Laboratory data

Researchers measured In3Ni2 (P-3m1, 298.15 K) and found that its formation enthalpy is -103.6 kJ/mol.